Computed values

Formula  Symmetry  Case  Method  Remark  Result  experiment
AgGe2As3  Cc  -  r²SCAN  -  band centre from the Fermi level (filled shells, As 4s) -11.41 eV; electrons per atom (filled shells, As 4p) 3.6; band centre from the Fermi level (filled shells, As 4p) -3.56 eV  -
NaInTe₂  I4/mcm  -  HSE06  -  volume 31.6 Å³/atom  volume = 31.53 Å³/atom (diffraction)
NaMoSbO₅  P2₁/c  -  r²SCAN  -  elastic constant (C44) 23.8 GPa; elastic constant (C55) 15.2 GPa; elastic constant (C66) 27.1 GPa; elastic constant (C15) 2.8 GPa; elastic constant (C25) 8.8 GPa; elastic constant (C35) -4.5 GPa  -
Ca₃IrO₆  P2₁/c  (0 1 0)-oriented surface, O-terminated, with O beneath  r²SCAN  -  moment within spheres of topmost atoms (Ir) 1.01 μB  -
Sc₂Pt₆B  Fm3̄m  -  GGA-PBEsol  -  energy of formation -0.96 eV/atom  -
BaSrCaP₂  Cmc2₁  -  r²SCAN+rVV10  -  volume 31.3 Å³/atom  -
Mo₃Co₄Ni₅  P4/mmm  -  vdW-DF2  doubtful: it includes the strain energy of another functional's geometry  energy of formation 0.15 eV/atom  -
Ni6CuAl5  Immm  -  r²SCAN  -  bulk modulus 179 GPa  -
Co₃(C₂O₄)(SeO₃)₂  C2/m  for T = 600 K  r²SCAN+U  -  frequency below which heat is carried (50%) 55 cm-1; frequency below which heat is carried (90%) 168 cm-1  -
LaGa₂ contact on c-BN(110)  -  -  r²SCAN  -  interface energy 3.27 J/m²  -
CmHTe  P6̄m2  -  r²SCAN  -  net moment 0.00 μB per formula unit  -
Y₂Ag₃  Fdd2  -  r²SCAN  -  calculated band gap 0.00 eV  -
C₁₆H₁₂Cl₂N₂S₃  C2/c  -  r²SCAN+rVV10 shifted to the HSE06 gap  -  refractive index at 589 nm (at 12° from a) 1.90; refractive index at 589 nm (along b) 1.93; refractive index at 589 nm (at 14° from c) 1.96  -
BaCa₂MgZn₄  R3̄m  -  r²SCAN  -  states at the Fermi level per eV per atom of its element (Ba 5d) 1.47; states at the Fermi level per eV per atom of its element (Ca 3d) 0.88; states at the Fermi level per eV per atom of its element (Zn 3d) 0.005  -
P6/mmm YSi2(11-20) on P212121 Rb2S5(001)  -  -  r²SCAN+rVV10  -  shortest distance across 2.11 Å; interface dipole -0.13 eV  -
Sc2GaGeO2  P4/mmm  -  GGA-PBEsol  -  volume 15.5 Å³/atom  -
CoRuCu₁₆  C2/m  -  GGA-PBEsol  -  density 9.496 g/cm³; mean distance to the nearest neighbour 2.507 Å; lattice constant a 8.377 Å; lattice constant b 7.574 Å; lattice constant c 7.178 Å; β of the conventional cell 115.3 °  -
Ca2CeH8  Immm  -  r²SCAN  -  volume 10.2 Å³/atom  -
CoPd₂Te₆  P3̄1m  -  r²SCAN+rVV10  -  quadrupole coupling size (Pd) 30.8 MHz; highest NQR line (Pd) 9.25 MHz; field gradient Vzz (Te) -16.5 ×10²¹ V/m²; field gradient's asymmetry (Te) 0.76  -
Sc₂O₃(110) [Ia3̄] on top of HfO₂(100) [P4₂/nmc]  -  -  r²SCAN+rVV10 with HSE06 band edges  -  valence offset (film less substrate) -0.159 eV; conduction offset (film less substrate) -0.778 eV  -
RuRhGa₂  P4/mmm  -  r²SCAN  -  energy of formation -0.58 eV/atom  -
ZrZn contact on 6H-SiC(0001̄)  -  -  r²SCAN with HSE06 band edges  this method failed its lab check  electron barrier 1.11 eV; hole barrier 1.80 eV  -
Cs3PuBr6  P21/c  -  r²SCAN+U  -  band centre from the valence band top (filled shells, Br 4p) -1.85 eV  -
Tl2UO2S2  C2/m  -  r²SCAN+rVV10 shifted to the HSE06 gap  -  refractive index at long wavelengths 2.49; electronic permittivity 6.22; refractive index at 589 nm 2.79; birefringence at long wavelengths 0.158; birefringence at 589 nm 0.338; onset of direct absorption at 1 per μm 2.22 eV  -
α-titanium  -  -  BLYP  -  volume 17.8 Å³/atom  volume = 17.66 Å³/atom (diffraction)
NaLiSn₂Br₃Cl₃  R3  (112̄0)-oriented surface  r²SCAN+rVV10  -  surface energy 0.23 J/m2  -
Ni₉CuAl₂  P4/mmm  -  r²SCAN  metallic, and in good metals electrons carry most of the heat  bulk over shear modulus 2.16; longitudinal sound speed 6.32 km/s; transverse sound speed 3.38 km/s; mean sound speed 3.77 km/s; Debye temperature 507 K; minimum lattice thermal conductivity 1.5 W/(m K)  -
LaPS  Pnma  for T = 300 K  r²SCAN  metallic, and in good metals electrons carry most of the heat; the lattice part leaves out scattering by electrons, so may be too high  lattice thermal conductivity within one 100 nm grain (a) 2.0 W/(m K); lattice thermal conductivity within one 100 nm grain (b) 7.2 W/(m K); lattice thermal conductivity within one 100 nm grain (c) 4.8 W/(m K)  -
delafossite PtCoO₂  -  under biaxial strain of +2.4% in the (0001) plane  vdW-DF-C09  -  lowest optical phonon at the zone centre (negative if imaginary) 153.4 cm⁻¹  -
K₂AgRhH₆  P3̄m1  in the unit cell of Rb₂AgRhH₆  G0W0+BSE  -  energy of the lowest bright exciton 3.750 eV; refractive index at 589 nm with excitons 1.920  -
Ni₂AgS₄  P2/m  under biaxial strain of -0.8% in the (001) plane  r²SCAN  -  lattice constant a 5.947 Å; lattice constant b 6.903 Å; lattice constant c 6.464 Å; density 4.952 g/cm³; mean distance to the nearest neighbour 2.267 Å; shortest distance from Ag to its first shell of neighbours 2.465 Å  -
Li₃BaCaPN₄  P1̄  -  an optimally tuned hybrid (PBE-based, with a spin-orbit correction)  -  calculated excess of the least direct gap over the band gap, by the optimally tuned hybrid 0.17 eV  -